Task: estimate the HSE06 result for Sn2GeS4 (P21/m).
Answer: theoretical lowest direct bandgap 2.16 eV, theoretical Eg (with SOC) 1.67 eV and theoretical spin-orbit-corrected direct band-gap energy 2.13 eV

Task: estimate the HISS result for Ga4Al2As3P3 (P3m1).
Answer: volume 21 A^3/atom

Task: estimate the r2SCAN result for the (100) surface of Sr11In3Al4 (Fm-3m) (ending in 4 Sr over 4 Sr and 4 Al).
Answer: electron work function 2.4 eV

Task: estimate the r2SCAN result for SrAgGa (P6̄m2).
Answer: density of electronic states at εF 0.57 per eV per atom

Task: estimate the r2SCAN+rVV10 with HSE06 band edges result for Rb₂S(111) [Fm3̄m] grown on BiGaO₃(010) [Pcca].
Answer: valence band offset of Rb₂S with respect to BiGaO₃ 0.497 eV and conduction band offset of Rb₂S with respect to BiGaO₃ 0.516 eV

Q: What does r2SCAN+rVV10 shifted to the HSE06 gap give for SrU₂S₆ (P3̄1m)?
A: The theoretical absorption onset energy minus bandgap is 0.50 eV, the absorption threshold for vertical transitions at α = 10 μm⁻¹ is 3.16 eV, the direct absorption coefficient at 589 nm is 0.00 per μm and the photovoltaic efficiency limit of a 0.5 μm film from direct optical transitions is 6.9 %.

Task: estimate the r2SCAN result for NdMoReO8 (P21/c).
Answer: volume 17 A^3/atom
Experimentally, NdMoReO8 (P21/c) has a volume of 16.82 Å³/atom (diffraction).

Task: estimate the r2SCAN result for Sr₂MgGe₂O₇ melilite.
Answer: Frohlich mass (electron) 0.43 m₀